## Si2C (I-4m2)
DFT-PBEsol results
lowest optical phonon frequency at Γ (imaginary shown as negative): 154.6 1/cm

## W2IrNi (Pmm2), +3% uniaxial strain along [100]
HSE12s results
mean atomic volume: 14.1 A^3/atom

## Bi7O5F11 (C2)
SCAN results
mean atomic volume: 14.8 A^3/atom
lab value: volume 14.85 Å³/atom (293 K, diffraction)

## AgMnP2Se6 (C2)
DFT-HSE06 results
theoretical band gap in one spin channel: 2.44 eV

## Li4Ca2MgSi2N6 (C2/m), (20-1) surface, ending in Li2Si over 2 N, from the bulk band edges
DFT-HSE06 results
conduction band minimum below the vacuum level: -0.81 eV

## CdTe, Cl–P complex (Cl_Te–P_Te)
DFT-HSE06 results
remark: the host may rearrange around Cl_Te–P_Te(+2)
charge-state transition level (2+/0) referenced to the VBM: 0.01 eV
charge-state transition level (2+/0) under the CBM: 1.50 eV

## Hf2Zr3Se4Te6 (Cm), atomically thin sheet, 2L
r2SCAN+D3(BJ) results
mean nearest-neighbour (NN) spacing: 2.757 Å
thickness excluding van der Waals radii: 10.34 Å
mean interlayer distance: 6.639 Å

## Li2(OH)I (Pnma), Ho atom occupying a Li lattice site (Ho_Li)
r2SCAN with HSE06 band edges results
zero-phonon transition energy for hole capture by the q = +1 defect: 3.44 eV
lattice relaxation energy for hole capture by the +1 charge state: 0.96 eV
mean energy of the phonons coupled to hole capture by a centre of charge +1: 35 meV
classical hole capture barrier (q = +1): 1.61 eV
peak emission energy Eem for hole capture at charge +1 (if radiative): 2.48 eV
PL FWHM (300 K, hole capture, initial charge +1): 0.56 eV

## CaV2Ir2 (I4/mmm)
DFT-r2SCAN results
ε2^inter(3 eV): 12
ε2^inter(5 eV): 14

## IrAg2Ga8 (C2/m)
DFT-r2SCAN results
real part ε1 of the complex permittivity for 633 nm light: -2.3
optical dielectric constant (imaginary part, 633 nm): 37

## amorphous germanium-arsenic-tellurium-selenium (12 at.% Ge, 15 at.% As, 10 at.% Te and 63 at.% Se)
r2SCAN with HSE06's shift results
remark: a learned potential made the glass
index of refraction at 1550 nm: 2.756

## ZrSbAs (P2/m)
r2SCAN+rVV10 results
magnetic moment: 0.00 μB/atom

## AlGaN2 (R3m), 2 + 2 superlattice
PET-MAD-S 1.6 (machine-learned potential) results
mean atomic volume: 10.9 A^3/atom

## Sc2Se3 (C2/c), Y atom occupying a Sc lattice site (Y_Sc) (site 1 of 2), 1 in every 12 substituted
DD-r2SCANH results
theoretical widest DOS gap near the Fermi level EF: 1.589 eV
theoretical gap between the highest occupied and lowest unoccupied levels: 1.589 eV
lab value: undoped Sc2Se3 (Fddd): band gap 2.13 eV

## Ba2ZrPdO6 (Fm-3m)
r2SCAN+rVV10 results
theoretical Eg (direct): 1.423 eV

## Ca2AlTiO6 (C2/m)
DFT-r2SCAN results
d ln M/d ln V: 0.35
modulus of hydrostatic compression: 181 GPa